First-principles data

compound; space group; system; method; result; expt.
Mn3CoSi4; R3, No. 146; -; HSE06; calculated VBM–CBM gap 0.00 eV; -
AuF2; Cmce, No. 64; at 300 K; r²SCAN+rVV10; "median vg (heat carriers, highest-κ direction) 1.7 km s⁻¹; median lifetime of phonons carrying heat along the best-conducting direction 3.7 ps"; -
CaSnO3; R-3, No. 148; -; HSE06; volume per atom 13.4 A^3/atom; volume 13.29 Å³/atom (diffraction)
AgC2N2H4S; P-1, No. 2; -; r²SCAN+rVV10; "H 1s orbital occupancy per atom 0.6; centroid of the occupied H 1s PDOS (E_VBM = 0) -6.50 eV; S 3p orbital occupancy per atom 4.3; centroid of the occupied S 3p PDOS (E_VBM = 0) -3.13 eV"; -
MgZn11Al; C2/m, No. 12; -; r2SCAN; "width of the hyperbolic region 0.00 eV; average interband ε₂ between 800 and 2500 nm 96"; -
Ni2Cu3Zn3; Pmmm, No. 47; -; r2SCAN; "width of the hyperbolic region 0.00 eV; average interband ε₂ between 800 and 2500 nm 29"; -
Rh6IrZn; C2/m; -; r2SCAN; volume per atom 13.7 A^3/atom; -
M'-YTaO4; P2/c, No. 13; +3.6% shear strain between [010] and [001]; HSE06+BSE; "ground-state direct-exciton binding energy 1.083 eV; excitation energy of the lowest-lying bright excitonic state 5.478 eV; RI at 589 nm (incl. excitons) 2.184"; -